Computed values

formula  symmetry  lab value  method  result
La2Pd5Cu2Ag  P4/mbm  -  r2SCAN meta-GGA  minimum Pd–Cu interatomic distance 2.53 Å; minimum La–Cu interatomic distance 2.72 Å; minimum Pd–Ag interatomic distance 2.87 Å
Ti3SbGa2N2  P3m1  -  r2SCAN meta-GGA  lowest optical phonon frequency at Γ (imaginary shown as negative) -51.92 cm⁻¹
AuI  P42/ncm  volume = 32.48 Å³/atom (diffraction)  revPBE+D3  mean atomic volume 30.4 Å³ per atom
C16H14Br2N2  P21/c  -  r2SCAN+rVV10  magnitude of the Br quadrupole coupling constant 543 MHz; highest ν_NQR(Br) 272 MHz